Reported measurements

composition	unit cell volume (lab-measured)
NdPtMg (P-62m, Z = 3, X-ray diffraction)	199.8 Å³, or 22.20 Å³ per atom
Pd2MnIn (L2_1, Fm-3m, 16 atoms per cell)	258.8 Å³, or 16.18 Å³ per atom
Li (bcc, Im-3m, 2 atoms per cell)	41.78 Å³, or 20.89 Å³ per atom
PtAs2 (pyrite, Pa-3, Z = 4)	211.4 Å³, or 17.62 Å³ per atom
Fe16N2 (α″, body-centred tetragonal, I4/mmm, Z = 1)	205.8 Å³, or 11.43 Å³ per atom
YTe2 (Cu2Sb type, P4/nmm, 6 atoms per cell)	164.1 Å³, or 27.35 Å³ per atom
Nb5Ge3 (α, Mo5Si3 type, I4/mcm, Z = 4)	530.6 Å³, or 16.58 Å³ per atom
Y(OH)3 (hexagonal, P63/m, 14 atoms per cell)	120.7 Å³, or 8.62 Å³ per atom
La2O2S (hexagonal, P-3m1, 5 atoms per cell)	99.21 Å³, or 19.84 Å³ per atom
SnS (Fm-3m, 8 atoms per cell, diffraction)	195.1 Å³, or 24.39 Å³ per atom
Mn2Sb (C38 type, P4/nmm, 6 atoms per cell)	109.9 Å³, or 18.32 Å³ per atom
Si6Ni3Au (R-3m, hexagonal axes, 30 atoms per cell, single crystal, single-crystal X-ray diffraction)	416.7 Å³, or 13.89 Å³ per atom